Calculations on Ruddlesden-Popper Sr₂TiO₄ in I4/mmm, tetragonal with HSE06 with spin-orbit coupling where it matters, over all directions yield a mean electron mass of 0.63 m_e.
Calculations on quadruple perovskite PrCu₃Ru₄O₁₂ with r2SCAN (remark: metallic, and in good metals electrons carry most of the heat) yield a bulk over shear modulus of 2.57, a longitudinal sound speed of 6.96 km/s, a transverse sound speed of 3.52 km/s, a mean sound speed of 3.95 km/s, a Debye temperature of 539 K and a minimum lattice thermal conductivity of 1.6 W/(m K).
Calculations on KSnBr2F in P21/m with r2SCAN+rVV10 yield an electron mass (along b) of 0.30 m_e, an electron mass (at 13° from c) of 0.95 m_e and an electron mass (at 13° from the normal to the bc plane) of 1.8 m_e.
With AFQMC, we obtain for AgAlS₂ in P3m1, trigonal a cohesive energy of 4.009 eV/atom.
With r2SCAN+rVV10, we obtain for In₄Sn₃O₁₂(001) (P1̄)/BaCu₂S₂(001) (Pnma) a work of separation of 1.44 J/m², a shortest distance across of 1.96 Å and an interface dipole of 2.28 eV.
Calculations on Li₃H₃ICl₂Br₃ in Cm, monoclinic with PET-OMat-S (machine-learned potential) yield a volume of 25 Å³/atom.
With r2SCAN+U, we obtain for the neutral V_F defect in rhombohedral CoZrF₆ (F-rich) a change of net moment of 1 μB.
Calculations on Fe₂SiO₄ in Pnma, orthorhombic with LDA yield a volume of 10 Å³/atom. In the lab, it shows a volume of 10.78 Å³/atom (296 K, diffraction).
Calculations on ordered Zn₀.₅Hg₀.₅Se₀.₂₅Te₀.₇₅ in Pmm2, orthorhombic with LDA yield a shear modulus (Hill average) of 19.34 GPa, a Young's modulus (Hill average) of 51.75 GPa, a highest zone-centre vibration of the computed cell of 189.7 cm⁻¹, a Poisson's ratio (Hill average) of 0.338, a longitudinal speed of sound in a polycrystal of 3.309 km/s and a transverse speed of sound in a polycrystal of 1.637 km/s.
Calculations on Zr₆AgSb₂ in P6̄2m, hexagonal with r2SCAN yield a colour CIELAB (L*) of 78, a colour CIELAB (a*) of -2, a colour CIELAB (b*) of 5 and a colour CIELAB (C*) of 5.
Calculations on Zn₃Ge₂Te₆ in P3m1, trigonal with r2SCAN+rVV10 yield an energy of formation of -0.2 eV/atom.
Calculations on a two-dimensional structure of TeAsCl in P3m1, trigonal (1 layer thick) with HISS yield a mean electron mass of 0.17 m_e.
Calculations on La₃Pt₄Al₂ in C2/m, monoclinic with r2SCAN yield an interband ε2 (3 eV) of 10 and an interband ε2 (5 eV) of 8.0.
Calculations on La₂O₂S(0001) (P3̄m1)/Ta₃N₅(001) (Cmcm) with r2SCAN+rVV10 yield a work of separation of 1.60 J/m², a shortest distance across of 2.03 Å and an interface dipole of -0.55 eV.
Calculations on C₁₀H₁₄FN₅O₅ in P2₁, monoclinic with r2SCAN+rVV10 yield a field gradient Vzz (F) of 28.4 ×10²¹ V/m² and a field gradient's asymmetry (F) of 0.01.
Calculations on the Sb_In defect in In₂AlSb₃ in I4̄m2, tetragonal (in the growth regime where the defect forms most readily) with r2SCAN+rVV10 with HSE06 band edges yield a formation energy with Fermi level at valence band top (charge +2) of 0.65 eV, a formation energy with Fermi level at valence band top (charge +1) of 0.81 eV, a formation energy with Fermi level at valence band top (charge 0) of 1.34 eV, a formation energy with Fermi level at valence band top (charge -1) of 2.48 eV and a formation energy with Fermi level at valence band top (charge -2) of 3.77 eV.
Calculations on CoSbS in Pbca, orthorhombic with r2SCAN yield a bulk over shear modulus of 1.33, a longitudinal sound speed of 5.77 km/s, a transverse sound speed of 3.53 km/s, a mean sound speed of 3.90 km/s, a Debye temperature of 453 K and a minimum lattice thermal conductivity of 1.1 W/(m K). Measurements on it find a Debye temperature of 426 K (orthorhombic Pbca, single crystal, calorimetric, heat capacity). Measurements on CoSbS (phase not stated) find a longitudinal speed of sound of 5878 m/s (ultrasonic) and a transverse speed of sound of 3542 m/s (ultrasonic).
With r2SCAN, we obtain for Y₃Ni₂PtIn₃ in P6̄2m, hexagonal a field gradient Vzz (In) of -5.88 ×10²¹ V/m², a field gradient's asymmetry (In) of 0.59, a quadrupole coupling size (In) of 110 MHz and a highest NQR line (In) of 17.8 MHz.
Calculations on TlNpPuO₆ in C2/m, monoclinic with r2SCAN+U yield a mean Bader charge (Tl) of 0.85 e, a mean Bader charge (Np) of 2.88 e, a mean Bader charge (Pu) of 2.66 e and a mean Bader charge (O) of -1.06 e.
With MACE-MPA-0 (machine-learned potential), we obtain for HfTi2PdNi3As4 in Pm a bulk modulus of 134 GPa.
With r2SCAN+rVV10, we obtain for the (101̄) surface of KCeGeSe₄ in P2₁, monoclinic (Ce termination above Se) a tensile surface stress averaged over directions of -0.1 N/m.
Calculations on HfTa₅Mo₄ in P4/mmm, tetragonal with r2SCAN yield an interband ε2 (0.5 eV) of 103, an interband ε2 (0.75 eV) of 77, an interband ε2 (1 eV) of 44, an interband ε2 (1.25 eV) of 24, an interband ε2 (1.5 eV) of 19 and an interband ε2 (2 eV) of 19.
With r2SCAN, we obtain for Pd₂AuSn₄ in R3̄m, rhombohedral a plasma frequency of 6.05 eV, a rms Fermi velocity of 9.41 ×10⁵ m/s, a resistivity times mean free path of 13.4 ×10⁻¹⁶ Ω m², a lowest plasma frequency of 5.05 eV, a highest plasma frequency of 6.49 eV and a resistivity times mean free path along best axis of 11.8 ×10⁻¹⁶ Ω m².
With r2SCAN, we obtain for Y2RhZn in P4/mmm a reflectance (450 nm) of 44 %, a reflectance (550 nm) of 41 %, a reflectance (633 nm) of 49 % and a reflectance (650 nm) of 51 %.